Formula & Space group & System & Theory & Remark & Result & measured \\
\hline
4H-SiC & P63mc & B on C's site next to Be on Si's site & r2SCAN meta-GGA & B_C–Be_Si(+2) can rearrange into a lower defect; B_C–Be_Si(+2) has rearranged away from the named sites; B_C–Be_Si can rearrange into a lower defect & metastable transition level above valence band (+2/+1) 0.52 eV & - \\
Cs₂NiO₂ & No. 139 & - & r2SCAN+U+rVV10 & - & bulk modulus 29 GPa & - \\
Ag₂OsBr₆ & No. 148 & - & r2SCAN+rVV10 & - & distance to the next valence band of its spin 0.18 eV & - \\
Ce2Ni2Sn & Immm & (010) surface, 11.5 Å film & PET-OMat-S (machine-learned potential) & - & surface energy 1.0 J/m² & - \\
Ce₂Zn₁₇ & No. 166 & - & MS-B86bl & - & magnetic moment 0.1 μB per atom & - \\
RbScZnBr₄Cl₂ & No. 5 & - & HSE06 hybrid DFT & - & highest zone-centre vibration of the computed cell 298.7 cm⁻¹; energy of mixing from RbScZnBr6 and RbScZnCl6 in the P312 structure 0.477 meV/atom & - \\
UPTe & No. 139 & - & DFT (PBEsol) & - & lattice constant a 4.014 Å; lattice constant c 16.50 Å; density 9.909 g/cm³; mean distance to the nearest neighbour 2.838 Å & a = 4.1, c = 17.026 Å (diffraction) \\
MgNb3S6 & P6322 & - & r2SCAN meta-GGA & - & phonon energy below which half of the resistivity at 77 K lies 18 meV & - \\